Computed values

CoSr2LiN2 (space group P4_2/mnm) / r2SCAN / mean electron effective mass: 0.75 m_e
Ba2TiSnO6 (space group P4/mmm), +1.5% uniaxial strain along [001] / PET-OMat-S (machine-learned potential) / volume: 14.0 Å³/atom
NbCuO3 (space group C2/m), ε_biax = -2% in the (001) plane / HSE06 / calculated band gap: 2.48 eV; vs measured: unstrained NbCuO3 (C2/m): band gap 2.0 eV (approximate value)
NdCoSi (space group P4/nmm) / r2SCAN / absorption of a small sphere in water (400 to 700 nm): 16 μm²/μm³ / absorption of a small sphere in water (700 to 1350 nm): 6.0 μm²/μm³
C34H26O4 (space group P-1) / r2SCAN+rVV10 / energy above hull: 226 meV/atom / cohesive energy: 5.29 eV/atom / density: 1.42 g/cm³
AlPSe2S2 (space group C2) / HSE06 / calculated least direct gap: 3.04 eV
Sn4Si7C (space group P3m1) / PBEsol / formation energy: 0.43 eV/atom
Ni2PdRuB2 (space group Fmm2), ε_biax = -1.6% in the (010) plane / PBEsol (remark: doubtful: the average over energy may be far from the value at the Fermi level itself, and can even change the other way) / density of states within about 0.2 eV of the Fermi level: 0.445 states/eV per atom
Al4In4BiLiF30 (space group P-1) / r2SCAN+rVV10 / shear modulus: 37 GPa / Young's modulus: 83 GPa
PbW electrode on amorphous ZrO2 / r2SCAN with HSE06 band edges (remark: a learned potential made the glass; doubtful) / hole barrier: 3.70 eV
NiCoSr (space group Imma) / r2SCAN + spin-orbit coupling / spin magnetisation: 0.38 T
In2BaSe2S2 (space group Cccm) / r2SCAN+rVV10 / electron mass (along a): 0.20 m_e / electron mass (along c): 0.36 m_e / electron mass (along b): 0.44 m_e
phenacite-type Ge3N4 / BEEF-vdW / volume: 12.8 Å³/atom
PdCo7 (space group P-6m2) / Meep, on r2SCAN / contrast of the mask's dense lines: 93.9 % / mask's difference in best focus between two pitches: 11.7 nm
Co3Lu2Si5 (space group C2/c) / r2SCAN / net magnetic moment: 0.00 μB/atom
CaCu2O4 (space group I41/a), on the lattice of SrCu2O4 / HSE06 / calculated band gap: 2.07 eV
K2NiF4-type TiSr2O4 / SevenNet-0 (machine-learned potential) / bulk modulus: 123 GPa
Pt4Ti3Sb4 (space group I-42m), p-type conduction / HSE06 + spin-orbit coupling / Seebeck coefficient at 900 K (doping 1e+18 per cm³): 763 μV/K / Seebeck coefficient at 900 K (doping 1e+19 per cm³): 577 μV/K / Seebeck coefficient at 900 K (doping 1e+20 per cm³): 380 μV/K / Seebeck coefficient at 900 K (doping 1e+21 per cm³): 189 μV/K
Mg2SeO3F2 (space group Pnma), substitutional sulfur impurity at the fluorine site, at the allowed chemical potentials that minimize its formation energy / r2SCAN with HSE06 band edges / formation energy with Fermi level at valence band top (charge +2): 1.95 eV / formation energy with Fermi level at valence band top (charge +1): 3.31 eV / formation energy with Fermi level at valence band top (charge 0): 4.97 eV / formation energy with Fermi level at valence band top (charge -1): 8.71 eV
AgCs3F6 (space group I4/mmm) / r2SCAN shifted to the HSE06 gap / refractive index at long wavelengths: 1.61 / electronic permittivity: 2.60 / refractive index at 589 nm: 1.67 / birefringence at long wavelengths: 0.172 / birefringence at 589 nm: 0.239 / onset of direct absorption at 1 per μm: 2.35 eV
cubic ZnO2 / HSE06 / calculated band gap: 4.51 eV; vs measured: ZnO2 (Pa-3): band gap 4.6 eV (nanostructure, optical absorption)
Ga2SrCl8 (space group P2/c) / r2SCAN+rVV10 / electrons per atom (filled shells, Ga 4s): 0.8 / band centre from the valence band top (filled shells, Ga 4s): -7.54 eV / electrons per atom (filled shells, Ga 4p): 1.5 / electrons per atom (filled shells, Cl 3p): 5.5 / band centre from the valence band top (filled shells, Cl 3p): -1.28 eV
Mn3Fe3Ga2 (space group P-6m2), (20-21) surface / r2SCAN / surface energy: 1.65 J/m2
rock-salt TiC (space group Fm-3m), +1% uniaxial strain along [111] / HSE06 / lowest optical phonon at the zone centre (negative if imaginary): 517.0 cm⁻¹
VRb3O2S2 (space group Fmm2) / r2SCAN+rVV10 shifted to the HSE06 gap / refractive index at 589 nm (along a): 1.87 / refractive index at 589 nm (along b): 2.10 / refractive index at 589 nm (along c): 1.95
Er2NdNa3Se6 (space group C2/m) / HSE06 (remark: 4f levels left out) / calculated band gap: 2.60 eV
CoAgTe4 (space group C2/m), (20-1) face, outermost layer half a layer of Ag, subsurface Te / r2SCAN+rVV10 / tensile surface stress averaged over directions: 1.0 N/m
InVO4 (space group Cmcm), V on In's site, in the growth that favours it most / r2SCAN with HSE06 band edges / formation energy with Fermi level in mid gap: 0.15 eV
NaKCsI3 (space group P2_1/m) / r2SCAN+rVV10 / field gradient Vzz (Cs): -3.54 ×10²¹ V/m² / field gradient's asymmetry (Cs): 0.34 / quadrupole coupling size (Cs): 0.294 MHz / highest NQR line (Cs): 0.062 MHz / field gradient Vzz (K): 0.79 ×10²¹ V/m² / field gradient's asymmetry (K): 0.83
SrCaMnNbO6 (space group I-4m2) / r2SCAN+U / field gradient Vzz (Nb): -5.30 ×10²¹ V/m² / field gradient's asymmetry (Nb): 0.00 / quadrupole coupling size (Nb): 41.0 MHz / highest NQR line (Nb): 6.83 MHz
Fe3Zr2Ge (space group P6_3/mmc) / PBEsol / electron phonon coupling lambda (carriers by spin, minority): 0.28 / transport electron phonon coupling (carriers by spin, minority): 0.29
TaFrTeO6 (space group P312) / r2SCAN / field gradient Vzz (Fr): -28.9 ×10²¹ V/m² / field gradient's asymmetry (Fr): 0.00 / field gradient Vzz (Ta): 10.5 ×10²¹ V/m² / field gradient's asymmetry (Ta): 0.00 / quadrupole coupling size (Ta): 805 MHz / highest NQR line (Ta): 172 MHz